An oxygen–silicon divacancy (V_O–V_Si) in alpha-quartz silica [P3221] was studied in DFT-HSE06, where its (0/-) level relative to the valence band maximum equals 3.80 eV and its (0/-) level's depth below the conduction band minimum equals 3.98 eV.
Within HSE06 + spin-orbit coupling, HfNPZn [R-3m] is found to have an intrinsic thermopower at 600 K with a scattering rate proportional to the density of states of 546 μV/K and an intrinsic thermopower at 900 K with a scattering rate proportional to the density of states of 352 μV/K.
Within HSE06+D3, C7H8N4S [P21] (at a pressure of 1 GPa) is found to have a V/N of 9.5 Å³ per atom. In experiments on C7H8N4S (P21) at ambient pressure, the volume is 10.49 Å³/atom (296 K, diffraction).
Within DFT-r2SCAN, As2Mn2Sr [I4/mmm] is found to have a hole effective mass in the ab plane of 2.2 mₑ and an effective mass of holes in the c direction of 0.41 mₑ.
Au2CaPd5 [I4/mmm] was studied in DFT-r2SCAN, where its ⟨q_Bader⟩(Ca) equals 1.34 e, its ⟨q_Bader⟩(Pd) equals -0.13 e and its ⟨q_Bader⟩(Au) equals -0.35 e.
CuLa2NSi [P21/m] was studied in DFT-r2SCAN, where its unscreened plasma frequency equals 2.21 eV, its v_F,rms equals 3.30 ×10⁵ m/s, its ρ_0 × λ equals 36.0 ×10⁻¹⁶ Ω m², its ħω_p,min equals 1.33 eV, its maximum Drude plasma frequency equals 3.17 eV and its ρλ along the most favorable axis equals 19.4 ×10⁻¹⁶ Ω m².
Within DFT-r2SCAN, Sc3Hf2N4 [C2/m] is found to have an interband ε_2 at 3 eV of 5.0 and an interband ε_2 at 5 eV of 5.1.
Within r²SCAN+U+rVV10, KTiVBr6 [C2/c] is found to have an a-axis hole mass m_h,a of 15 mₑ, a hole effective mass along the b axis of 24 mₑ and an effective mass of holes in the c direction of 34 mₑ.